Computed values

NaGaP (space group #12)
functional: G0W0 from r2SCAN (with r2SCAN's spin-orbit coupling added)
calculated G0W0+SOC direct band gap: 1.59 eV
lowest direct bandgap relative to the fundamental bandgap (one-shot GW with spin-orbit interaction): 0.30 eV

Lu5Pb3 (space group #193)
functional: r2SCAN
formation enthalpy: -0.58 eV atom⁻¹

Zr2Ir2Ge (space group #15)
functional: r2SCAN
calculated bandgap: 0.00 eV

BaPbZn2Sb2F2 (space group #11), (2,2) superlattice
functional: PET-MAD-S 1.6 (machine-learned potential)
incompressibility: 31 GPa

Sr2WN3 (space group P-1), at 600 K
functional: r2SCAN
cutoff frequency for 50% of the phonon heat transport in 100 nm grains: 59 cm^-1
cutoff frequency for 90% of the phonon heat transport in 100 nm grains: 184 cm^-1

orthorhombic CaHfO3 (001) (space group #62)
functional: r2SCAN
VBM depth below vacuum: 6.13 eV

MgPdPt2O6 (space group Cmmm), interstitial Pt
functional: HSE06
remark: further charges may be stable
(+2/+1) double donor level above the valence band: 1.52 eV
(+2/+1) double donor level below the conduction band: 0.65 eV

MnNb2O6 (space group C2/m)
functional: r2SCAN+U
46 component of the elastic stiffness tensor in Voigt notation: -1.8 GPa

LiCaGaN2 (space group #14)
functional: r2SCAN
RMS atomic displacement (Ga, a axis, 298 K): 0.061 Å
rms displacement u_rms of Ga along [010] at T = 298 K: 0.063 Å
rms displacement of Ga along c at 298 K: 0.064 Å
RMS atomic displacement (N, a axis, 298 K): 0.070 Å
rms displacement u_rms of N along [010] at T = 298 K: 0.071 Å
rms displacement of N along c at 298 K: 0.070 Å

β-Ge3N4 (space group #176)
functional: r2SCAN
remark: without LO-TO splitting
maximum zone-center phonon frequency (no LO-TO splitting): 916 cm^-1
experiment: Ge3N4 (Fd-3m): highest zone-centre phonon 856 cm⁻¹ (powder, Raman spectroscopy)

WNi2Si2 (space group #139)
functional: PBEsol
remark: doubtful: the cell is unstable against strain in DFT
elastic stiffness coefficient c11: 231.7 GPa
elastic stiffness coefficient c12: 274.5 GPa
elastic stiffness coefficient c13: 186.3 GPa
elastic stiffness coefficient c33: 328.9 GPa
elastic stiffness coefficient c44: 78.03 GPa

C7H9AgF4O4S2 (space group #2)
functional: r2SCAN+rVV10
45 component of the elastic stiffness tensor in Voigt notation: 0.3 GPa
46 component of the elastic stiffness tensor in Voigt notation: -2.4 GPa
56 component of the elastic stiffness tensor in Voigt notation: -0.8 GPa

Ag2BeGeSe4 (space group #82), substitutional F on the Se site (FSe)
functional: r2SCAN with HSE06 band edges
0–0 transition energy for electron capture starting from charge state 0: 0.86 eV
structural relaxation energy after a defect of charge 0 captures an electron: 0.57 eV
avg. phonon energy (e⁻ capture at q = 0): 28 meV
Huang–Rhys factor (lower bound) for electron capture in the 0 charge state: 20.3
classical electron capture barrier ΔE_b (initial charge 0): 0.04 eV

CaRhP (space group #194)
functional: PBEsol
average DOS within approximately ±0.2 eV of the Fermi level: 0.667 states/eV per atom
G_Hill: 32.83 GPa
Young's modulus (Voigt–Reuss–Hill average): 88.63 GPa
elastic stiffness coefficient c11: 200.2 GPa
elastic stiffness coefficient c12: 146.3 GPa
elastic stiffness coefficient c13: 51.77 GPa

KFeCl4 (space group #52)
functional: r2SCAN+U+rVV10
11 component of the elastic stiffness tensor in Voigt notation: 30.4 GPa
12 component of the elastic stiffness tensor in Voigt notation: 12.5 GPa
13 component of the elastic stiffness tensor in Voigt notation: 8.8 GPa
22 component of the elastic stiffness tensor in Voigt notation: 20.2 GPa
23 component of the elastic stiffness tensor in Voigt notation: 6.3 GPa
33 component of the elastic stiffness tensor in Voigt notation: 26.9 GPa

CaRhPt (space group #74)
functional: r2SCAN
calculated bandgap: 0.00 eV